Simulation summary

Q: What does PET-OMat-S (machine-learned potential) give for tetragonal In$_2$GaAs$_2$Sb in I-4m2?
A: The lowest zone-centre optic mode frequency (negative when imaginary) is 41.31 1/cm.

Task: estimate the PBE result for rocksalt NbC in Fm-3m.
Answer: E$_f$ -0.64 eV per atom
Experimentally, it has a formation enthalpy of -138.1 kJ/mol, or -0.7157 eV/atom (cubic, 298 K).

Task: estimate the r2SCAN result for defect chalcopyrite Ga$_2$CdSe$_4$.
Answer: volume per atom 26.1 Å3/atom
When Ga2CdSe4 (I-4) is measured, the volume is 25.28 Å³/atom (diffraction).

Task: estimate the r²SCAN+rVV10 result for GdWO4Br in P-1.
Answer: volume per atom 17.9 Å3/atom

Task: estimate the r²SCAN+rVV10 result for trigonal Al$_3$LaBr$_{12}$ in P3$_1$21.
Answer: density 3.45 g cm⁻³, energy relative to competing phases 10 meV/atom and atomisation energy per atom 3.56 eV per atom

Task: estimate the PET-OMAD-S (machine-learned potential) result for AlB2-type NbB$_2$.
Answer: bulk elastic modulus 253 GPa

Q: What does r2SCAN give for rhombohedral NaSbC$_2$O$_6$ in R-3?
A: The density is 3.64 g cm⁻³, the energy relative to competing phases is 39 meV/atom and the atomisation energy per atom is 5.09 eV per atom.

Task: estimate the PBE result for orthorhombic Fe$_2$MnP$_6$ in Pnnm.
Answer: largest local moment 0.96 μB and ferromagnetic stabilization energy relative to the lowest competing magnetic order 7 meV per magnetic atom

Q: What does r2SCAN give for tetragonal AuPd$_2$Eu in P4/mmm?
A: The computed band gap is 0.00 eV.

Q: What does SCAN give for cubic Sn$_2$Pb in Fm-3m?
A: The mean density of states in a window of roughly ±0.2 eV centred on E$_F$ is 0.438 states/eV per atom.

Q: What does r2SCAN give for K2Cu2ThS4 in C2/m?
A: The net spin moment is 0.00 μB/atom.

Task: estimate the r2SCAN result for cubic AlCuAg in F-43m.
Answer: bulk elastic modulus 97 GPa

Task: estimate the HSE06 result for LaHI2 in P63/mmc.
Answer: computed band gap 4.01 eV

Task: estimate the PBE result for orthorhombic NiVB$_2$ in Pnma.
Answer: E$_f$ -0.53 eV per atom

Task: estimate the LDA result for Ba3CdF8 in Pm-3m.
Answer: E$_f$ -3.60 eV per atom

Task: estimate the r²SCAN+U result for triclinic CrAl$_3$O$_6$ in P-1.
Answer: largest local moment 2.39 μB, μ_0M_s 0.00 T and ferromagnetic stabilization energy relative to the lowest competing magnetic order -56 meV per magnetic atom

Task: estimate the r2SCAN result for Y2MnSi2 in C2/m.
Answer: density 4.75 g cm⁻³, energy relative to competing phases -27 meV/atom, atomisation energy per atom 4.94 eV per atom and DOS at the Fermi level 0.14 per eV per atom

Task: estimate the PBE result for tetragonal Al$_2$NbTi in I-4m2.
Answer: mean density of states in a window of roughly ±0.2 eV centred on E$_F$ 0.694 states/eV per atom and ⟨v$_F$⟩ 3.234 10⁵ m/s

Task: estimate the r²SCAN+rVV10 with independent particles and HSE06's gap result for WOSCl in C2 (gap: HSE06, wavelength: 589, thickness: 500).
Answer: high-frequency dielectric constant ε$_∞$ in the independent-particle approximation 6.57

Q: What does r2SCAN give for hexagonal SrAs in P-62m?
A: The volume per atom is 31.0 Å3/atom.

Q: What does r²SCAN+rVV10 give for hexagonal SnNaP in P6$_3$mc?
A: The E$_f$ is -0.36 eV per atom.

Task: estimate the r²SCAN+rVV10 result for orthorhombic AuBiTe$_2$ in Pnma.
Answer: E$_f$ -0.09 eV per atom

Q: What does PBEsol give for tetragonal Pt$_4$RhCeSi in P4/mmm?
A: The density is 15.39 g cm⁻³ and the DOS at the Fermi level is 0.29 per eV per atom.

Task: estimate the PBE result for RbSbCl6 in R-3.
Answer: computed lowest direct bandgap 1.84 eV

Task: estimate the HSE06 result for monoclinic NbSeCl in C2/m.
Answer: computed lowest direct bandgap 0.10 eV

Q: What does r2SCAN give for triclinic RuLuCa$_2$O$_6$ in P1?
A: The E$_f$ is -2.72 eV per atom.

Q: What does r²SCAN+rVV10 give for triclinic MgPuO$_2$(OH)$_4$·2H$_2$O in P-1?
A: The E$_f$ is -1.66 eV per atom.

Task: estimate the r²SCAN+rVV10 result for Rb2HgS2 in Pbam.
Answer: E$_f$ -1.01 eV per atom

Task: estimate the PBE0 result for monoclinic LaB$_2$N$_3$ in Cm.
Answer: E$_g$^PBE0 3.58 eV

Task: estimate the PBE result for trigonal AlMgLiAs$_2$ in P3m1.
Answer: density 3.50 g cm⁻³, energy relative to competing phases 79 meV/atom and atomisation energy per atom 3.06 eV per atom

Task: estimate the r²SCAN+rVV10 result for orthorhombic AuKO$_2$ in Immm.
Answer: net spin moment 0.00 μB/atom

Q: What does r²SCAN, quasi-harmonic to first order give for MgTi2CN2 in P-3m1?
A: The r²SCAN orientation-averaged coefficient of linear thermal expansion at 300 K is 9.0 ×10⁻⁶ K⁻¹, the mean linear CTE (300–1000 K, r2SCAN) is 10.8 ×10⁻⁶ K⁻¹, the average Grüneisen parameter at 300 K (r2SCAN) is 2.00 and the constant-volume thermal pressure coefficient at 300 K from the r2SCAN functional is 5.99 MPa/K.